PbGeTeO6 [P312] was studied in HSE06+BSE, where its binding energy E$_{b}$ of the lowest-energy direct exciton equals 0.346 eV, its E$_{opt}$ (first bright exciton) equals 3.461 eV and its n at 589 nm including e–h interaction equals 2.130.
Within HSE06+BSE, trigonal TiP$_{2}$O$_{6}$F$_{2}$ [P$\bar{3}$m1] is found to have a binding energy E$_{b}$ of the lowest-energy direct exciton of 1.395 eV, an E$_{opt}$ (first bright exciton) of 3.295 eV and a n at 589 nm including e–h interaction of 1.849.
Within HSE06+BSE, delafossite YCuO2 [R-3m] (+3% biaxial strain in the (0001) plane) is found to have a binding energy E$_{b}$ of the lowest-energy direct exciton of 0.930 eV, an E$_{opt}$ (first bright exciton) of 3.365 eV and a n at 589 nm including e–h interaction of 2.355.
C4BiSbO6 [Cm] was studied in G0W0+BSE, where its binding energy E$_{b}$ of the lowest-energy direct exciton equals 1.441 eV and its n at 589 nm including e–h interaction equals 2.068.
As measured, SiO2 (amorphous, fused quartz) has a refractive index of 1.46 (visible). As measured, SiO2 (α-quartz, P3121) has an exciton binding energy of 0.6 eV (single crystal, approximate, absorption edge minus first exciton peak). Within HSE06+BSE, monoclinic SiO$_{2}$ (silica) [P2$_{1}$/c] is found to have a binding energy E$_{b}$ of the lowest-energy direct exciton of 1.255 eV and a n at 589 nm including e–h interaction of 1.551.
rhombohedral LaFClI [R3m] (ε$_{biax}$ = -1.5% in the (0001) plane) was studied in HSE06+BSE (remark: doubtful), where its binding energy E$_{b}$ of the lowest-energy direct exciton equals 0.833 eV, its E$_{opt}$ (first bright exciton) equals 3.227 eV and its n at 589 nm including e–h interaction equals 2.117.
Within HSE06+BSE, orthorhombic Li$_{5}$NCl$_{2}$ [Immm] is found to have a binding energy E$_{b}$ of the lowest-energy direct exciton of 0.822 eV, an E$_{opt}$ (first bright exciton) of 2.908 eV and a n at 589 nm including e–h interaction of 2.110.
Within G0W0+BSE, tetragonal ordered Hf$_{0.25}$Zr$_{0.5}$Ti$_{0.25}$O$_{2}$ [I$\bar{4}$2m] is found to have a binding energy E$_{b}$ of the lowest-energy direct exciton of 0.642 eV, an E$_{opt}$ (first bright exciton) of 5.182 eV and a n at 589 nm including e–h interaction of 2.271.
orthorhombic BaCdF$_{4}$ [Cmc2$_{1}$] was studied in HSE06+BSE, where its binding energy E$_{b}$ of the lowest-energy direct exciton equals 1.190 eV, its E$_{opt}$ (first bright exciton) equals 5.093 eV and its n at 589 nm including e–h interaction equals 1.608.
Within HSE06+BSE, Sc2NbVO8 [I-4m2] (on the lattice of Y2NbVO8) is found to have a binding energy E$_{b}$ of the lowest-energy direct exciton of 1.068 eV, an E$_{opt}$ (first bright exciton) of 3.905 eV and a n at 589 nm including e–h interaction of 2.256.
Measurements on unstrained MgWO4 (P2/c) find a refractive index of 2.167 (at 1064 nm, greatest principal value, prisms). huanzalaite (magnesium tungstate) (under biaxial strain of +1% in the (001) plane, other dimensions fixed) was studied in G0W0+BSE, where its binding energy E$_{b}$ of the lowest-energy direct exciton equals 1.111 eV, its E$_{opt}$ (first bright exciton) equals 4.474 eV and its n at 589 nm including e–h interaction equals 2.128.
A 2D form of trigonal SbTeCl [P3m1] (2 layers thick) was studied in HSE06+BSE, where its binding energy E$_{b}$ of the lowest-energy direct exciton equals 0.299 eV and its E$_{opt}$ (first bright exciton) equals 1.043 eV.